DFT results

r²SCAN+rVV10 gives Cs2Pb2Te2Se in C2/m an E_hull of 55 meV/atom, a cohesion energy of 3.05 eV/atom, a density of 5.57 g cm⁻³ and a DFT+SOC formation energy of -0.802 eV/atom. r²SCAN+rVV10 gives the ThO₂(111)–NiAl(110) interface an interfacial distance of 2.12 Å. DFT-r2SCAN predicts that Mg2HfAu3 in P4/mmm has a calculated E_gap with SO coupling of 0.00 eV. DFT-r2SCAN predicts that orthorhombic Co5 Ga1 Y5 (011) in Cmcm (top layer Y, then YCo₂) has a mean of the two principal surface stresses (tension positive) of 1.2 N/m. DFT-r2SCAN predicts that tetragonal Fe6 Pt1 Rh1 in P4/mmm has a cell volume per atom of 12.8 Å^3/atom. DFT-r2SCAN gives monoclinic Pd1 Se2 in C2/c (calculated at 300 K) a κ_lat of 8.3 W/m·K, a monoisotopic lattice thermal conductivity of 8.6 W/m·K, a polycrystalline lattice thermal conductivity (100 nm grain size) of 5.3 W/m·K, a lattice thermal diffusivity (D_lat) of 4.4 mm²/s, a volumetric heat capacity at constant volume of 1.87 MJ/(m³ K) and an anharmonic phonon line width in % of frequency (heat-capacity-weighted average) of 0.63. In the lab, Pd1 Se2 (Pbca) shows a thermal conductivity of 9.4 W/(m K) (nanostructure, 9.6 nm, in the basal plane, 295 K, suspended thermal bridge). DFT-HSE06 gives orthorhombic As1 Ca1 Li1 in Pnma a calculated band gap of 1.82 eV. DFT-r2SCAN gives stannite Cu₂ZnGeS₄ an electronic part of the relative permittivity (ε_el) of 8.12, an ε_ion of 2.34, a refraction index of 2.85, a birefringence Δn of 0.153, an optical reflectivity at photon energies below E_g of 0.231 and an α_el of 24.9 Å³ per formula unit. In the lab, Cu2ZnGeS4 (phase not stated) shows an electronic permittivity of 6.3 (Sellmeier extrapolation to infinite wavelength, spectroscopic ellipsometry) and a refractive index of 2.65 (at 886 nm, at photon energy 1.4 eV).